Simulation summary

Q: What does r2SCAN+rVV10 give for C12H30IN6NaO6 (R-3)?
A: The elastic tensor component C15 is -1.4 GPa.

Task: estimate the r2SCAN result for cubic CuMg₃O₄ (Pm3̄m, #221).
Answer: Cu 3d partial density of states at the Fermi level per eV per Cu atom 0.70 and O 2p partial density of states at the Fermi level per eV per O atom 0.12

Q: What does r2SCAN+U give for triclinic MnNbO₃ (P1̄, #2)?
A: The B/G is 2.76, the P-wave velocity VP is 6.61 km/s, the transverse sound velocity is 3.27 km/s, the average speed of sound is 3.67 km/s, the Debye temperature θD is 480 K and the lower limit of lattice thermal conductivity is 1.4 W/m·K.

Task: estimate the HSE06 result for CeHf2GeO8 (I-42m).
Answer: computed minimum direct energy gap 3.65 eV, computed Eg (with SOC) 3.48 eV, theoretical density 8.35 g cm⁻³ and decomposition energy (negative if stable) 48 meV per atom

Q: What does r2SCAN+rVV10 with HSE06 band edges give for a substitutional fluorine impurity at the chlorine site in monoclinic barium hexachloroplatinate(IV) (C2/c, #15) (8f site at (0.2, 0.49, 0.5), in equilibrium with the host's decomposition products) (remark: further charges may be stable)?
A: The E_form (EF at midgap) is 0.67 eV.

Q: What does r2SCAN+U+rVV10 shifted to the HSE06 gap give for orthorhombic Cl₂CrFeO₂ (Pmm2, #25)?
A: The n∞ is 2.07, the high-frequency dielectric constant ε∞ is 4.30, the index of refraction at 589 nm is 2.16, the static electronic birefringence is 0.102, the refractive-index anisotropy at 589 nm is 0.118 and the direct-transition absorption onset at α = 1 × 10⁴ cm⁻¹ is 3.29 eV.

Task: estimate the ensemble Monte Carlo (on r2SCAN's valleys corrected by HSE06) result for orthorhombic GaInS₃ (Cmc2₁, #36).
Answer: electron drift velocity reduction from E_peak to 2E_peak 34 %, electron vd,max 1.27 10⁷ cm/s, electric field to reach 90% of the maximum electron drift velocity 62 kV/cm, electron drift mobility in the field direction from Monte Carlo simulation 300 cm²/Vs, field Ep at the maximum of the electron velocity-field characteristic 86 kV/cm and electron ⟨E⟩ at 100 kV/cm 0.195 eV

Q: What does HSE06+D3 give for PbBi7O8Cl8 (P4mm)?
A: The computed Eg (with SOC) is 1.30 eV, the theoretical density is 7.93 g cm⁻³ and the decomposition energy (negative if stable) is 33 meV per atom.

Task: estimate the r2SCAN+U result for orthorhombic iron orthotantalate (Cmmm, #65).
Answer: energy above the convex hull 33 meV per atom, theoretical density 7.45 g cm⁻³ and formation energy with SOC -2.556 eV per atom

Q: What does r2SCAN give for orthorhombic dipotassium yttrium pentafluoride (Pnma, #62) (300 K)?
A: The single-grain lattice thermal conductivity κl (a axis, 100 nm grain) is 1.0 W/m·K, the lattice contribution to the thermal conductivity along b within one grain of size 100 nm is 1.5 W/m·K and the κL along c in a single 100 nm grain is 1.0 W/m·K.

Task: estimate the r2SCAN result for tetragonal MoNbW₆ (P4/mmm, #123).
Answer: superconducting transition temperature for μ* = 0.10 0.00 K and superconducting transition temperature for μ* = 0.16 0.00 K

Q: What does HISS give for rhombohedral sodium bismuth disulfide (R3̄m, #166) (using the CuBiS₂ cell parameters)?
A: The computed band gap is 1.4 eV.
In experiments on NaBiS2 (alloy, Fm-3m), the band gap is 1.4 eV (nanostructure, optical absorption).

Task: estimate the r2SCAN result for trigonal H₂NSc₂ (P3̄m1, #164).
Answer: interband ε2 at 3 eV 6.1 and interband ε2 at 5 eV 4.3

Q: What does MACE-MPA-0 (machine-learned potential) give for ScIrPdIn (I-4m2)?
A: The min. optical phonon freq. at Γ (imag. as negative) is 89.26 cm⁻¹.

Task: estimate the MS0 result for Hf2CSb (P63/mmc).
Answer: DOS within ~0.4 eV of EF 0.415 states/eV per atom

Q: What does r2SCAN with HSE06 band edges give for a Ca₂In/CdZnTe₂(110) Schottky contact (remark: this method failed its lab check)?
A: The hole injection barrier is 1.44 eV.

Task: estimate the r2SCAN+rVV10 result for rhombohedral HoKSe₂ (R3̄m, #166).
Answer: theoretical density 5.35 g cm⁻³ and decomposition energy (negative if stable) -201 meV per atom

Task: estimate the r2SCAN shifted to the HSE06 gap result for tetragonal BiGaO₃ (P4mm, #99).
Answer: real part of the refractive index at 589 nm with the electric field perpendicular to c 2.40 and refractive index along the c axis at 589 nm 2.22

Q: What does PBEsol give for Pb6HgSe3Te4 (R3m)?
A: The computed band gap is 0.2 eV.

Q: What does HSE06 give for the (10-10) surface of Ti5Ta (P-62m) (13.0 Å film)?
A: The DOS within ~0.2 eV of EF is 0.815 states/eV per atom.

Q: What does r2SCAN give for monoclinic Co₂NTi₆ (P2₁/c, #14)?
A: The 3d orbital population per Ti atom (occupied states) is 2.8, the centre of gravity of the occupied Ti 3d states with respect to the Fermi energy is -1.86 eV, the 3d orbital population per Co atom (occupied states) is 7.9, the centre of gravity of the occupied Co 3d states with respect to the Fermi energy is -2.25 eV, the 2p orbital population per N atom (occupied states) is 4.2 and the centre of gravity of the occupied N 2p states with respect to the Fermi energy is -5.51 eV.

Task: estimate the r2SCAN result for monoclinic Au₂PdV (P2₁/m, #11).
Answer: elastic tensor component C46 -2.8 GPa

Q: What does r2SCAN+rVV10 give for I-42m V3S(110) on Imm2 SrSi6N8(100) (remark: this method failed a lab check: work of separation)?
A: The work per unit area to separate the interface into two free surfaces is 2.54 J m-2.

Task: estimate the r2SCAN+rVV10 result for diamond-cubic germanium.
Answer: mean atomic volume 23 Å3/atom
As measured, it has a volume of 22.64 Å³/atom (298 K, diffraction).